Q: What does r2SCAN+U give for Ca2PuRuO6 (calcium plutonium ruthenium oxide) (P2_1/c, no. 14)?
A: The volume is 12.9 Å³ per atom.

Q: What does DFT (r2SCAN) give for BaCaZnF6 (Imma)?
A: The volume is 14.7 Å³ per atom.

Task: estimate the DFT (r2SCAN) result for La2FePt3Ge4 (lanthanum iron platinum germanide) (P-4m2, no. 115).
Answer: volume 19.2 Å³ per atom

Task: estimate the DFT (r2SCAN) result for Li2CuTaTe4 (lithium copper tantalum telluride) (P-42m, no. 111).
Answer: volume 32.5 Å³ per atom

Task: estimate the Stillinger-Weber (force field) result for ZnHg5S2Te4 (P3m1, no. 156) (+1% uniaxial strain along [1-100]).
Answer: volume 29.7 Å³ per atom

Task: estimate the hybrid DFT (HSE06) result for Ni2CuSi (nickel copper silicide) (I4/mmm, no. 139).
Answer: volume 10.8 Å³ per atom

Q: What does MS1 give for elpasolite-type GaK2NaF6 (Fm-3m, no. 225)?
A: The volume is 14.2 Å³ per atom.

Q: What does DFT (r2SCAN) give for intermetallic PtCuAl (Fdd2, no. 43)?
A: The volume is 13.5 Å³ per atom.

Q: What does r2SCAN+rVV10 give for Xe (Fm-3m, no. 225)?
A: The volume is 57.3 Å³ per atom.

Q: What does PET-MAD-S 1.6 (machine-learned potential) give for ZnGeN2 (R3m, no. 160)?
A: The volume is 11.5 Å³ per atom.
Experiment gives ZnGeN2 (Pna21) a volume of 11.40 Å³/atom (diffraction).

Task: estimate the DFT (PBEsol) result for intermetallic Ta5Mo3 (P4/mmm, no. 123).
Answer: volume 16.6 Å³ per atom

Q: What does RPBE give for Tl2Hg3S4 (thallium mercury sulfide) (C2/c, no. 15) (remark: it relaxed far from the starting structure)?
A: The volume is 39.5 Å³ per atom.
Experiment gives Tl2Hg3S4 (C2/c) a volume of 25.07 Å³/atom (293 K, diffraction).